When Zr74Ir26 metallic glass is calculated with r²SCAN (remark: a learned potential made the glass), the density is 9.33 g/cm³.
When ZrY2Na2Se6 in C2/m is calculated with HSE06, the calculated band gap is 2.10 eV.
When Ga2ZnNi3 in P-3m1 is calculated with r²SCAN, the volume is 11.8 Å³/atom.
We ran r²SCAN on a-Si0.69Al0.18Sc0.13O1.041N0.536 (remark: a learned potential made the glass) and found that its calculated gap with tail states is 3.211 eV.
When CuPdScY in Amm2 is calculated with r²SCAN, the unscreened plasma energy of free electrons is 3.86 eV, the least unscreened plasma energy over polarisations is 3.11 eV, the lowest plasmon is 11.81 eV, the plasmonic quality −ε1/ε2 at 633 nm is 0.50, the sunlight absorbed by an opaque piece is 39 % and the daylight through a 10 nm film is 38 %.
When VUAgO6 in P21/c is calculated with r²SCAN, the field gradient Vzz (Ag) is -7.13 ×10²¹ V/m², the field gradient's asymmetry (Ag) is 0.76, the field gradient Vzz (U) is 83.3 ×10²¹ V/m², the field gradient's asymmetry (U) is 0.35, the field gradient Vzz (V) is 1.37 ×10²¹ V/m² and the field gradient's asymmetry (V) is 0.21.
When CoCa2SbO6 in P21/c is calculated with r2SCAN+U shifted to the HSE06 gap, the refractive index at long wavelengths is 2.10, the electronic permittivity is 4.39, the refractive index at 589 nm is 2.21, the birefringence at long wavelengths is 0.099, the birefringence at 589 nm is 0.133 and the Abbe number is 10.
We ran r²SCAN on Sn3ZnRh2Ca2 in Cm and found that its states at the Fermi level per eV per atom of its element (Ca 3d) is 0.30, its states at the Fermi level per eV per atom of its element (Rh 4d) is 0.47, its states at the Fermi level per eV per atom of its element (Zn 3d) is 0.012, its states at the Fermi level per eV per atom of its element (Sn 5s) is 0.049 and its states at the Fermi level per eV per atom of its element (Sn 5p) is 0.40.
When Li2NiCrP2O8 in P21/m is calculated with r2SCAN+U, the calculated band gap is 1.20 eV.
When GaInRh2Fe2Ti2 in P-4m2 is calculated with r²SCAN, the quadrupole coupling size (In) is 20.1 MHz, the highest NQR line (In) is 3.36 MHz, the field gradient Vzz (Ga) is 0.14 ×10²¹ V/m², the field gradient's asymmetry (Ga) is 0.00, the quadrupole coupling size (Ga) is 0.581 MHz and the highest NQR line (Ga) is 0.290 MHz.
When NpSr4N5 in I4 is calculated with r2SCAN + spin-orbit coupling, the valence spin splitting is 2 meV, the valence spin splitting coefficient α is 0.07 eV Å and the conduction spin splitting is 12 meV.
When ThRu2Ga2 in Fddd is calculated with r²SCAN, the density is 10.16 g/cm³, the cohesive energy is 5.40 eV/atom and the states at Fermi level is 0.307 per eV per atom.
We ran r²SCAN on Hg2AgYF8 in I422 and found that its energy above hull is 24 meV/atom, its cohesive energy is 3.72 eV/atom, its density is 7.23 g/cm³ and its formation energy with spin-orbit coupling is -2.463 eV/atom.
We ran HSE06 on PuPa3Li4S8 in R-3m and found that its calculated band gap is 0.00 eV.
We ran r2SCAN + spin-orbit coupling on n-type carriers in MgBaH4 in Cmcm and found that its highest power factor over relaxation time (with a coefficient of at least 100 microvolt per K, 300 K) is 8.5 ×10¹⁰ W/(m K² s).
We ran GW (G0W0 from HSE06) on AlPS2Te2 in P1 and found that its calculated band gap is 2.16 eV.
We ran r²SCAN on Co2HfIn in P4/mmm and found that its mean Bader charge (Co) is -0.77 e, its mean Bader charge (Hf) is 1.43 e and its mean Bader charge (In) is 0.11 e.
We ran r²SCAN on β-ZnB4O7 (at 300 K) and found that its lattice thermal conductivity (a) is 21 W/(m K), its lattice thermal conductivity (b) is 25 W/(m K) and its lattice thermal conductivity (c) is 25 W/(m K).
We ran r2SCAN+rVV10 on P4/mmm TaRu(110) on R-3m Ba3P2O8(01-15) and found that its shortest distance across is 2.11 Å and its interface dipole is 2.43 eV.
We ran r²SCAN on Pd4Cu3Zn2 in P-3m1 and found that its resistivity times mean free path along worst axis is 11.0 ×10⁻¹⁶ Ω m².
When MnF3 in Pm-3m is calculated with MS1, the volume is 14.1 Å³/atom. As measured, MnF3 (C2/c) has a volume of 12.55 Å³/atom (diffraction).
When In3NiNa4O8 in R-3m is calculated with HSE06, the calculated band gap is 0.00 eV.
When HfAu2Te3 in C2/m is calculated with r2SCAN + spin-orbit coupling (remark: The undoped crystal's own electrons and holes change the coefficient by 10 μV/K or more up to 10¹⁹ per cm³ at 600 K and up to 10²⁰ at 900 K, and the second set's often at heavier doping and lower temperature too. Those values, of which some even have their sign reversed, hang on the gap, and on giving electrons and holes the same relaxation time. r2SCAN usually makes a gap too narrow. HSE06 gives these bands a gap of 0.71 eV), the undoped conductivity over relaxation time (300 K) is 0.0012 ×10¹⁸ per Ω m s, the undoped conductivity over relaxation time (600 K) is 0.20 ×10¹⁸ per Ω m s and the undoped conductivity over relaxation time (900 K) is 1.4 ×10¹⁸ per Ω m s.
We ran r²SCAN on tetragonal YOCl in P4/nmm (remark: without LO-TO splitting) and found that its top optical phonon is 524 cm-1.
We ran PBEsol on Be3CdS3Se in Amm2 and found that its calculated band gap is 1.40 eV.
We ran r2SCAN+D3 on KV4O10 in Cmcm and found that its energy of formation is -2.54 eV/atom.
We ran r2SCAN+rVV10 with HSE06 band edges on antisite antimony on the cadmium sublattice (Sb_Cd) in CdKSb in P4/nmm (in the growth that favours it most) (remark: further charges may be stable) and found that its formation energy with Fermi level at valence band top (charge +1) is 0.91 eV and its formation energy with Fermi level at valence band top (charge 0) is 1.27 eV.
We ran LDA on a neutral tellurium-site vacancy (V_Te) (next to 2 Cd and 2 Zn) in ZnCd5Se4Te2 in Cm (36-atom cell, from the pure elements) (remark: doubtful: it includes the strain energy of another functional's geometry) and found that its defect formation energy is 3.04 eV.
When HfTl2I2Cl4 in C2/m is calculated with r2SCAN+rVV10, the mean electron mass is 2.00 m_e.
When CoTi4C2 in Cmcm is calculated with r²SCAN, the bulk modulus is 192 GPa.
We ran r2SCAN+rVV10 with HSE06 band edges on the tetragonal AgInSe2 (101)/hexagonal AlN (11-20) interface and found that its valence offset (film less substrate) is 1.19 eV and its conduction offset (film less substrate) is -3.57 eV.
When SrPtCl6 in C2/c is calculated with r2SCAN+rVV10, the energy of formation is -1.55 eV/atom.